compound  space group  system  method  remark  result
SrLaAlGeN₄  I4̄  -  PBEsol ΔSCF, scaled to measurement  -  estimated energy of the first Ce³⁺ 4f–5d absorption band 2.84 eV
CoSO4  P3121  -  r²SCAN+U  -  mean Co Bader volume 11.7 Å³; mean S Bader volume 3.4 Å³; mean O Bader volume 16.0 Å³
Gd(SO₃)F  P2₁/m  -  r²SCAN  -  magnetization 0.81 T
CsLiCdTeSe  C222₁  -  SOGGA  -  hole effective mass (harmonic mean over directions) 0.467 m_e; G_VRH 11.62 GPa; E_VRH 29.65 GPa; highest Γ-point phonon frequency of the simulation cell 320.2 1/cm; mixing energy relative to CsLiCdTe₂ and CsLiCdSe₂ in the I4̄m2 structure 9.464 meV per atom; Voigt-Reuss-Hill Poisson ratio ν_VRH 0.276
SnGeSe₂  R3m  -  HSE06  -  theoretical minimum direct band gap 1.40 eV; theoretical energy gap including spin-orbit interaction 0.12 eV; theoretical minimum vertical band gap in the presence of SOC 1.22 eV
PtBi₃  Im3̄  -  r²SCAN  -  D_calc 11.24 g/cm³; energy above the convex hull of competing phases 42 meV per atom; atomisation energy per atom 3.30 eV per atom; DOS at the Fermi level 0.54 per eV per atom
KBaNbSe4  P21/m  -  r²SCAN+rVV10  -  mean net atomic charge of K from Bader analysis 0.84 e; mean net atomic charge of Ba from Bader analysis 1.47 e; mean net atomic charge of Nb from Bader analysis 1.67 e; mean net atomic charge of Se from Bader analysis -0.99 e
NiSi(001)/Si(001) interface with W substituted for Ni  -  1.12 × 10¹⁴ atoms per square centimeter  HSE06  the contact is strongly strained; a lone dopant may differ; an idealized interface; the same calculation in r2SCAN failed its lab check  interface segregation energy with respect to a bulk-like site in NiSi -1.69 eV